compound & symmetry & case & functional & remark & result & expt. \\
\hline
Mg5AgAu3 & P63/mcm & - & r2SCAN & - & formation energy -0.48 eV per atom & - \\
amorphous Zn0.2Sn0.2O0.6 & - & C_i defect, mean of the individual site values & HSE06 & this method missed its lab check; a learned potential made the glass; only 1 of 6 sites gave a value & vertical charge transition level above the VBM, charge -1 to -2 3.24 eV; vertical transition level (-1 → -2), depth below the conduction band minimum -0.75 eV & - \\
CdZn3S3Se & P3m1 & - & PBEsol & - & calculated E_gap 0.70 eV & - \\
tetragonal AgGaSe2(110) covered by face-centered cubic Pt(100) & - & - & r2SCAN+rVV10 with HSE06 band edges & this method failed a lab check: a barrier's change between two metals on one substrate & barrier height Φ_Bn 0.194 eV; barrier height Φ_Bp 1.19 eV & - \\
Ga4 Rh5 W1 & P4/mmm, No. 123 & - & r2SCAN & - & principal EFG component V_zz at the W site 8.32 ×10²¹ V/m²; asymmetry parameter of the electric field gradient at W 0.00 & - \\
Bi1 Cu1 O3(001) surface & P21/c, No. 14 & d_slab = 12.6 Å & r2SCAN & - & surface electron affinity (EA) 4.88 eV & - \\
S3 Ti1(001) surface & P21/m, No. 11 & - & r2SCAN+rVV10 & - & VBM depth below vacuum 5.60 eV & - \\
ordered ZnSn0.5Si0.5As2 & I-42m, No. 121 & temperature: 300 & derived from AMSET without the carriers' screening of phonons (r2SCAN's bands fitted to HSE06's, with spin-orbit coupling), and from the phonons' Boltzmann equation (r2SCAN+rVV10) & - & peak n-type ZT at 900 K with the lattice thermal conductivity scaled from 300 K 0.51 & - \\
Ba1 Co1 O4 Si1 & P63, No. 173 & - & HSE06 & - & largest sphere-integrated Co moment magnitude 2.51 Bohr magnetons & - \\
ferroelectric LiNbO3 & R3c & Cu on Nb's site & HSE06 & further charges may be stable & zero-phonon line for electron capture in charge state -2 2.99 eV; Franck–Condon shift for electron capture at charge -2 0.95 eV; average phonon energy for electron capture in charge state -2 81 meV; Huang–Rhys factor (lower bound) for electron capture in the -2 charge state 11.7; classical ΔE_b for nonradiative electron capture at charge -2 1.09 eV; vertical emission energy for radiative electron capture by the -2 state 2.04 eV & - \\
Ag1 F12 Ni4 & Pnnn, No. 48 & - & r2SCAN & - & calculated direct band gap 0.38 eV & - \\
La8 O21 Pd4 & P63cm, No. 185 & - & r2SCAN & - & distance between the nearest palladium and oxygen atoms 1.98 Å; distance between the nearest lanthanum and oxygen atoms 2.37 Å & - \\
Cu1 K4 O7 Si2 & P-1, No. 2 & - & r2SCAN+U & - & principal EFG component V_zz at the Cu site -4.94 ×10²¹ V/m²; asymmetry parameter of the electric field gradient at Cu 0.43; absolute value of the nuclear quadrupole coupling constant of copper 26.3 MHz; max. NQR freq. (Cu) 13.5 MHz; principal EFG component V_zz at the Si site -3.77 ×10²¹ V/m²; asymmetry parameter of the electric field gradient at Si 0.56 & - \\
beta-Si3N4 & - & nearest-neighbor O_i–O_i pair & r2SCAN & O_i–O_i can rearrange into a lower defect; the host may rearrange around O_i(-2) & binding energy E_b ((O_i–O_i)[2-] from O_i[2-] + O_i[0], > 0 is attractive) 1.57 eV & - \\
Co1 Ni1 Si2 Zr1 & I-4m2, No. 119 & - & HISS & - & elastic stiffness constant C13 123.4 GPa; elastic stiffness constant C33 290.5 GPa; elastic stiffness constant C44 125.1 GPa; max. atomic spin moment m_s 1.612 Bohr magnetons; Poisson's ratio (Hill) 0.244; longitudinal acoustic velocity (polycrystalline average) 7.051 km/s & - \\
O5 Sn1 Sr1 V1 & C2/c, No. 15 & - & r2SCAN+U and HSE06 & - & static k value 15.5 & - \\
B1 Li1 Mg1 N2(100) surface & I-4m2, No. 119 & d_slab = 15.1 Å & revTPSS & - & calculated E_gap 2.74 eV & - \\
Ca3 Mg1 O4 & Cmmm, No. 65 & electrons & HSE06 + spin-orbit coupling & - & thermopower at 900 K for a doping level of 1e+18 cm⁻³ -655 μV K⁻¹; thermopower at 900 K for a doping level of 1e+19 cm⁻³ -458 μV K⁻¹; thermopower at 900 K for a doping level of 1e+20 cm⁻³ -269 μV K⁻¹; thermopower at 900 K for a doping level of 1e+21 cm⁻³ -120 μV K⁻¹ & - \\
Ag1 Co1 Ni1 Sb4 & C2/m, No. 12 & biaxial ε_∥ = -1%, (010) plane & PET-OMat-S (machine-learned potential) & - & strain energy per atom 1.392 meV/atom; half-trace of the in-plane stress tensor (compression negative) -1.070 GPa & - \\
CsMgAgS2 & Cmme & +1.5% biaxial strain in the (010) plane & HSE06 & - & frequency of the lowest Γ-point optical mode (negative values denote imaginary frequencies) 22.99 cm⁻¹ & - \\
CuInHfTe3 & Pnma & - & r2SCAN+rVV10 & - & principal EFG component V_zz at the Cu site 2.24 ×10²¹ V/m²; asymmetry parameter of the electric field gradient at Cu 0.07; absolute value of the nuclear quadrupole coupling constant of copper 11.9 MHz; max. NQR freq. (Cu) 5.97 MHz; principal EFG component V_zz at the In site 3.70 ×10²¹ V/m²; asymmetry parameter of the electric field gradient at In 0.32 & - \\
Br1 Lu1 O1 & R-3m, No. 166 & - & r2SCAN+rVV10 & - & volume per atom 19.6 Å^3/atom & Br1 Lu1 O1 (P4/nmm): volume = 19.73 Å³/atom (293 K, diffraction) \\
Ag3 Mg1 Sc2 & P-3m1, No. 164 & - & r2SCAN & - & L* (CIELAB colour) 73; CIELAB a* 4; yellowness (b*) 2; C* value in CIELAB color space 5 & - \\
Fe5Co3PdNi & P4mm & (110) surface, 7.6 Å film & HSE06 & doubtful: it includes the strain energy of another functional's geometry & specific surface energy 2.13 J m-2 & - \\
Bi1 Cu3 F12 K2 & C2/m, No. 12 & - & r2SCAN+U & - & ΔE_hull 32 meV/atom; D_calc 4.54 g/cm³; E_form (SOC) -2.240 eV per atom & - \\
Ga1 Mn2 Pd3 & Cmmm, No. 65 & - & r2SCAN & - & formation energy -0.56 eV per atom & - \\
Ca2 P2 S6(011) surface & P21/c, No. 14 & top layer CaS, then 4 S, from the bulk band edges & r2SCAN & - & surface electron affinity (EA) 2.58 eV & - \\
C1 Sc4 Sn2(001) surface & I4/mmm, No. 139 & d_slab = 7.4 Å & MS0 & - & surface electron affinity (EA) 3.42 eV & - \\
Ga3 Pt1 Zr3 & C2/m, No. 12 & - & r2SCAN & - & interband part of Im ε(ω) at a photon energy of 0.5 eV 77; interband part of Im ε(ω) at a photon energy of 0.75 eV 51; interband part of Im ε(ω) at a photon energy of 1 eV 34; interband part of Im ε(ω) at a photon energy of 1.25 eV 24; interband part of Im ε(ω) at a photon energy of 1.5 eV 19; interband part of Im ε(ω) at a photon energy of 2 eV 18 & - \\
Bi2 O7 Ru2 & Fd-3m, No. 227 & - & r2SCAN, for the best-conducting or the mean polarisation & above a zero of ε1 at 0.24 eV that is too damped to count & lowest plasmon energy (best-conducting or mean polarization) 10.35 eV & - \\
InAl2P2Sb & Cm & +2.4% uniaxial strain along [100], other dimensions held & AM05 & - & calculated E_gap 0.91 eV & - \\
Pd1 Sb1 Te1 & P21/c, No. 14 & - & r2SCAN+rVV10 & - & DOS at E_F with SOC 0.47 per eV per atom & - \\